At the DFT-LDA level, ZrNb2C2 [Immm] shows an electronic DOS in a window of about ±0.2 eV centered on the Fermi energy of 0.315 states/eV per atom.
At the r2SCAN meta-GGA level, Sr$_{2}$Ag$_{4}$InAl$_{3}$ [P$\bar{4}$m2, No. 115] shows a ρλ along the worst axis of 26.4 ×10⁻¹⁶ Ω m².
At the r2SCAN meta-GGA level, CsNdP$_{4}$O$_{12}$ [P2$_{1}$, No. 4] shows a high-frequency edge of the phonon DOS of 1350 cm^-1, an ω$_{LO}$,max at Γ of 1350 cm^-1, a centroid of the phonon DOS of 499 cm^-1, a T$_{D}$ derived from the average phonon frequency of 957 K, a largest phonon band gap of 91 cm^-1 and a zero-point energy correction of 92.8 meV/atom.
According to r2SCAN meta-GGA, LaPtGa [Pnma] has an electronic density of states at the Fermi level N(E$_{F}$) of 0.50 per eV per atom.
At the r2SCAN meta-GGA level, SrZrSO$_{6}$ [P312, No. 149] (sheared by +1.2% between the [11$\bar{2}$0] and [0001] axes) shows a lowest zone-centre optic mode frequency (negative when imaginary) of 52.19 cm^-1, an orientationally averaged electronic relative permittivity ε$_{r}$,∞ of 3.475 and a directionally averaged long-wavelength refractive index of 1.864.
According to r2SCAN meta-GGA, CaNiC$_{2}$ [Amm2, No. 38] has an electric field gradient V$_{zz}$ at Ca of -1.68 ×10²¹ V/m², an EFG asymmetry parameter η at the Ca site of 0.58, a magnitude of C$_{Q}$(Ca) of 1.65 MHz, a Ca NQR frequency ν$_{NQR}$ (highest line) of 0.342 MHz, an electric field gradient V$_{zz}$ at Ni of 11.2 ×10²¹ V/m² and an EFG asymmetry parameter η at the Ni site of 0.09.
According to r2SCAN meta-GGA, BaCu2Se2 [Pnma] has a Ba 5p PDOS per atom integrated over occupied states of 6.0, a band center ε_5p − E$_{VBM}$ of occupied Ba states of -13.54 eV, a Cu 3d PDOS per atom integrated over occupied states of 9.8, a band center ε_3d − E$_{VBM}$ of occupied Cu states of -2.30 eV, a Se 4p PDOS per atom integrated over occupied states of 5.2 and a band center ε_4p − E$_{VBM}$ of occupied Se states of -3.67 eV.
At the DFT (PBEsol) level, InAlPAs [P3m1, No. 156] (-3% uniaxial strain parallel to [1$\bar{1}$00]) shows a V/N of 23.7 A^3/atom.
At the r2SCAN meta-GGA level, Sr$_{3}$Co(CN)$_{3}$ [P6$_{3}$/m, No. 176] shows an electron band mass of 0.94 m0.
At the HSE06 hybrid DFT level, Ca3Ce2ZrN6 [C2/m] shows a computed direct band gap of 2.21 eV and a computed E$_{g}$ (with SOC) of 2.16 eV.
At the r²SCAN+rVV10 level, Ag3NSeO3 [R3c] shows a compression modulus of 65 GPa.
At the PET-OMat-S (machine-learned potential) level, Cu2Sb-type MnAlGe [P4/nmm, No. 129] shows a V/N of 14.9 A^3/atom. Experimentally, it has a volume of 15.15 Å³/atom (diffraction).
According to r2SCAN meta-GGA, Ag$_{2}$CdSiSeS$_{3}$ [Cm, No. 8] has a high-frequency edge of the phonon DOS of 525 cm^-1, an ω$_{LO}$,max at Γ of 525 cm^-1, a centroid of the phonon DOS of 190 cm^-1, a T$_{D}$ derived from the average phonon frequency of 365 K, a largest phonon band gap of 94 cm^-1 and a zero-point energy correction of 35.4 meV/atom.
At the HSE06+SOC level, hole carriers in ScWN$_{3}$ [R3c, No. 161] shows a maximum PF/τ at 300 K of 54 ×10¹⁰ W/(m K² s), a maximum PF/τ at 600 K of 77 ×10¹⁰ W/(m K² s) and a maximum PF/τ at 900 K of 78 ×10¹⁰ W/(m K² s).
According to r2SCAN meta-GGA, Ti$_{13}$Ir$_{8}$Al$_{9}$ [R3m, No. 160] has a Ti 3d PDOS per atom integrated over occupied states of 2.9, a band center ε_3d − E$_{F}$ of occupied Ti states of -2.17 eV, an Ir 5d PDOS per atom integrated over occupied states of 8.0, a band center ε_5d − E$_{F}$ of occupied Ir states of -3.80 eV, an Al 3p PDOS per atom integrated over occupied states of 2.5 and a band center ε_3p − E$_{F}$ of occupied Al states of -3.53 eV.
At the r2SCAN meta-GGA level, LaYMg$_{2}$Au$_{4}$ [R$\bar{3}$m, No. 166] shows a PDOS(E$_{F}$) of lanthanum 5d orbitals per eV per atom of La of 1.21, a PDOS(E$_{F}$) of lanthanum 4f orbitals per eV per atom of La of 0.12, a PDOS(E$_{F}$) of yttrium 4d orbitals per eV per atom of Y of 1.09 and a PDOS(E$_{F}$) of gold 5d orbitals per eV per atom of Au of 0.063.
According to r2SCAN meta-GGA, Y$_{2}$Sc$_{5}$Ni$_{3}$ [Cmc2$_{1}$, No. 36] has a mean Bader basin volume V$_{Bader}$ of Y of 18.9 Å3, a mean Bader basin volume V$_{Bader}$ of Sc of 16.6 Å3 and a mean Bader basin volume V$_{Bader}$ of Ni of 31.1 Å3.
According to r²SCAN+U, M-type hexaferrite CaFe$_{12}$O$_{19}$ has a largest atomic magnetic moment of 3.96 μ_B, a μ$_{0M}$ of 0.68 T and a FM stabilisation energy against the most favourable competing order of -236 meV per magnetic atom.
According to AFQMC, CClN [R3m, No. 160] has a cohesive energy of 4.248 eV atom⁻¹.
At the r²SCAN+U level, α-VO(SO$_{4}$) shows an enthalpy of formation of -1.91 eV atom⁻¹. In the lab, VO(SO4) (phase not stated) shows a formation enthalpy of -312.5 kcal/mol (298 K).
According to r²SCAN+D3(BJ), C$_{4}$Cl$_{4}$S$_{3}$ [P$\bar{1}$, No. 2] (under 4.5 GPa pressure) has a V/N of 17.0 A^3/atom. Experimentally, C4Cl4S3 (P-1) at ambient pressure has a volume of 21.18 Å³/atom (180 K, diffraction).
According to GW (G₀W₀@r²SCAN), zircon-type ScVO4 [I41/amd] has a computed direct band gap of 4.68 eV, a VBM quasiparticle weight Z of 0.74 and a Z$_{CBM}$ of 0.75. As measured, it has an optical gap of 3.49 eV (77 K, lowest band of the luminescence excitation spectrum).
According to r²SCAN+rVV10 shifted to the HSE06 gap, Cs$_{2}$VSe$_{3}$ [Cmcm, No. 63] has a long-wavelength refractive index of 2.46, a clamped-ion dielectric permittivity ε(∞) of 6.08, a real part of the complex refractive index at 589 nm of 2.62, a static electronic birefringence of 0.421, a birefringence (λ = 589 nm) of 0.253 and a photon energy at which the direct absorption coefficient reaches 1 μm⁻¹ of 1.51 eV.
At the r2SCAN meta-GGA level, a (001)-oriented surface of scheelite-type BaWO$_{4}$ (outermost layer 2 O, subsurface BaW) shows an energy of occupied surface states above the valence band maximum of 0.11 eV and a mean in-plane tensile surface stress of 0.8 N/m.
At the r2SCAN meta-GGA level, TlBiP$_{2}$S$_{6}$ [P2$_{1}$, No. 4] (T = 300 K) shows a median MFP of heat-carrying phonons of 19 nm, a median group speed of heat-conducting phonon modes of 1.3 km s⁻¹ and a median τ of heat-carrying phonons of 12 ps.
According to r2SCAN meta-GGA, RbLiU$_{2}$S$_{5}$ [I4/mcm, No. 140] has a computed direct band gap of 0.70 eV and a computed E$_{g}$ (with SOC) of 0.55 eV.
At the HSE06+SOC level, PdBr$_{2}$ [C2/c, No. 15] shows an undoped thermopower S at 900 K with relaxation time inversely proportional to the DOS of -652 μV K⁻¹.
At the r2SCAN meta-GGA level, Li5SbSe4 [Immm] shows a computed energy gap of 1.26 eV.
At the r2SCAN meta-GGA level, In incorporated on the Ti sublattice in TiS$_{2}$ [I4$_{1}$/amd, No. 141] (1 out of 8) shows a substitutional energy of 3.73 eV.
According to r2SCAN meta-GGA, Co$_{3}$Ga$_{2}$Al [P4/mmm, No. 123] has an imaginary part of the dielectric function at 633 nm of 17.
According to r2SCAN meta-GGA, ZrSiS [P4/nmm] has an electric field gradient V$_{zz}$ at S of -2.09 ×10²¹ V/m², an EFG asymmetry parameter η at the S site of 0.00, a magnitude of C$_{Q}$(S) of 3.51 MHz and a S NQR frequency ν$_{NQR}$ (highest line) of 1.75 MHz.
At the r2SCAN meta-GGA level, YbRuB$_{4}$ [Pbam, No. 55] shows a V/N of 9.9 A^3/atom.